First-principles data

compound, space group, method, result, expt.
ordered In₀.₅Ga₀.₅Br₂, "Pnna, orthorhombic", HSE06, theoretical minimum direct band gap 3.24 eV, -
Sb3AsO2S4, P21, r2SCAN+D4, theoretical minimum direct band gap 1.52 eV, -
BaSr₂TiO₅, "Immm, orthorhombic", HSE06, theoretical minimum direct band gap 4.31 eV, -
cubic perovskite cesium cadmium fluoride, -, HSE06, theoretical minimum direct band gap 6.71 eV, -
tetragonal thallium perrhenate, -, HSE06, theoretical minimum direct band gap 3.82 eV; theoretical E_gap with SO coupling 3.68 eV, -
La₄OsBrCl₃, "P1̄, triclinic", HSEsol, theoretical minimum direct band gap 0.88 eV; theoretical E_gap with SO coupling 0.77 eV; theoretical density 5.56 g/cm³; energy above the convex hull of competing phases 24 meV atom⁻¹, -
KTaO3, Fd-3m, HSE06, theoretical minimum direct band gap 5.10 eV; theoretical E_gap with SO coupling 4.81 eV; theoretical density 6.03 g/cm³; energy above the convex hull of competing phases 21 meV atom⁻¹, "band gap = 4.6 eV (powder); KTaO3 (Pm-3m): smallest direct gap = 4.15 eV (295 K, spectroscopic ellipsometry); KTaO3 (cubic perovskite, Pm-3m): density = 7.012 g/cm³"
NbOBr2, P-1, HSE06, theoretical minimum direct band gap 1.83 eV, -
Cs₂NaLuF₆, "Fm3̄m, cubic", HSE06, theoretical minimum direct band gap 8.85 eV; theoretical density 5.15 g/cm³, -
KNaCaSn, "P4/nmm, tetragonal", HSE06, theoretical minimum direct band gap 1.24 eV, -
NaCaTaSe₂S₂, "Pnma, orthorhombic", HSE06, theoretical minimum direct band gap 3.26 eV, -
LaMoN₃, "R3c, rhombohedral", r2SCANh, theoretical minimum direct band gap 2.39 eV; theoretical density 7.04 g/cm³; energy above the convex hull of competing phases 8 meV atom⁻¹, -
MgBeH₄, "I4̄, tetragonal", r2SCAN, theoretical minimum direct band gap 6.21 eV, -
K2NiF4-type Rb₂NiF₄, -, HSE06, theoretical minimum direct band gap 6.33 eV, -
strontium thiogallate (SrGa₂S₄), "I4̄, tetragonal", HSE06, theoretical minimum direct band gap 4.00 eV, -
La3BiO6, P-3m1, HSE06, theoretical minimum direct band gap 3.78 eV; theoretical E_gap with SO coupling 3.11 eV; theoretical density 7.48 g/cm³; energy above the convex hull of competing phases 68 meV atom⁻¹, -
MnCrOCl₅, "P1, triclinic", r2SCAN+rVV10, theoretical minimum direct band gap 0.99 eV, -
tin tungstate (SnWO₄), "C2/c, monoclinic", HSE06, theoretical minimum direct band gap 3.81 eV; theoretical density 6.56 g/cm³; energy above the convex hull of competing phases 64 meV atom⁻¹, "SnWO4 (β (cubic), P213): band gap = 2.7 eV (direct, approximate)"
FeReO5, C2/c, r2SCAN+U, theoretical minimum direct band gap 1.94 eV, -
Li6Pb2O5, C2/m, HSE06, theoretical minimum direct band gap 3.88 eV, -
TlCuTiS₃, "Pnma, orthorhombic", r2SCAN, theoretical minimum direct band gap 0.88 eV, -
rhombohedral aluminum carbide, -, HSE06, theoretical minimum direct band gap 2.90 eV, -
4H-germanium, "P6₃/mmc, hexagonal", HSE06, theoretical minimum direct band gap 0.57 eV, -
BaIn₂Po₄, "I4̄, tetragonal", HSE06, theoretical minimum direct band gap 1.23 eV, -
Ba₂(SeO₃)(SeO₄), "P1̄, triclinic", r2SCAN, theoretical minimum direct band gap 4.48 eV, -
K₃TaO₄, "P6̄2m, hexagonal", HSE06, theoretical minimum direct band gap 4.77 eV; theoretical E_gap with SO coupling 4.52 eV, -
NaZnP, "Pnma, orthorhombic", HSE06, theoretical minimum direct band gap 1.94 eV; theoretical density 3.71 g/cm³; energy above the convex hull of competing phases 16 meV atom⁻¹, -
RbKPb2S3, Cc, HSE06, theoretical minimum direct band gap 2.66 eV, -
RbCd(NO2)3, R3, HSE06, theoretical minimum direct band gap 4.30 eV; theoretical density 3.49 g/cm³, -
α-NaFeO2, R-3m, r2SCANh, theoretical minimum direct band gap 3.31 eV; theoretical density 4.39 g/cm³, NaFeO2 (phase not stated): density = 4.05 g/cm³
RbAc₂GaSb₂O₁₀, "P4/mmm, tetragonal", HSE06, theoretical minimum direct band gap 2.69 eV; theoretical density 7.19 g/cm³, -
La₂LuCl₉, "P6₃, hexagonal", HSE06, theoretical minimum direct band gap 6.28 eV; theoretical density 3.34 g/cm³; energy above the convex hull of competing phases 67 meV atom⁻¹, -